Computed values

orthorhombic TaAgCs2Se4 (space group #70); DD-RSH-CAM with spin-orbit coupling; theoretical energy gap: 4.00 eV
tetragonal IrRuCsAs2 (space group #119); hybrid DFT (HSE06); theoretical energy gap: 0.00 eV
rhombohedral ZnHg3CdTe5 (11-20) surface (space group #160), 6.8 Å thick film; hybrid DFT (HSE06); theoretical energy gap: 1.71 eV
Rh2RuAl4 (space group R3m), +2% biaxial strain in the (0001) plane; hybrid DFT (HSE06); theoretical energy gap: 0.00 eV
TiAl2 (space group Cmmm), -3% biaxial strain in the (100) plane; hybrid DFT (HSE06); theoretical energy gap: 0.00 eV
rhombohedral scandium trialuminide (space group #166); WC; theoretical energy gap: 0.00 eV
orthorhombic Ca5Sr2Ba4 (space group #55); DFT (r2SCAN); theoretical energy gap: 0.00 eV
KInI3 (space group R-3); DD-PBE0; theoretical energy gap: 1.44 eV
FePd5Al2 (space group Pbam); DFT (r2SCAN); theoretical energy gap: 0.00 eV
Pu(IO3)4 (space group P42/n); hybrid DFT (HSE06); theoretical energy gap: 3.26 eV
orthorhombic ZnPt2Ca2 (space group #71); DFT-LDA; theoretical energy gap: 0.00 eV
monoclinic Ga8Te5S3 (space group #6); evGW@r2SCAN; theoretical energy gap: 1.55 eV
monoclinic AlBeAgTe3 (space group #8); hybrid DFT (HSE06); theoretical energy gap: 1.92 eV
monoclinic Ba2KP5O15 (space group #7); hybrid DFT (HSE06); theoretical energy gap: 7.14 eV
monoclinic PbRb2S2 (space group #14); DD-r2SCANH with spin-orbit coupling; theoretical energy gap: 3.00 eV
BeHg3S4 (space group I-42m), -0.5% biaxial strain in the (001) plane; DFT (PBEsol); theoretical energy gap: 0.43 eV
CaLaSe2 (space group P4/mmm), -1.5% biaxial strain in the (001) plane; DFT (PBEsol); theoretical energy gap: 0.00 eV
monoclinic Np2NaF7 (space group #12); hybrid DFT (HSE06); theoretical energy gap: 3.36 eV
Sc4Zr2Cr2ON (space group I4/mmm); PBEsol+SOC; theoretical energy gap: 0.00 eV
orthorhombic Mg6Ba2Si2Ge (space group #44); hybrid DFT (HSE06); theoretical energy gap: 0.00 eV
CsKRuF6 (space group Cm); DFT (r2SCAN); theoretical energy gap: 0.70 eV
Hg2TiV2S6 (space group C2/m); hybrid DFT (HSE06); theoretical energy gap: 0.00 eV
orthorhombic Ir2TiHf (space group #63); DFT (r2SCAN); theoretical energy gap: 0.00 eV
PbFCl-type lanthanum fluoride sulfide; hybrid DFT (HSE06); theoretical energy gap: 2.41 eV; vs experiment: band gap 2.8 eV (optical absorption edge)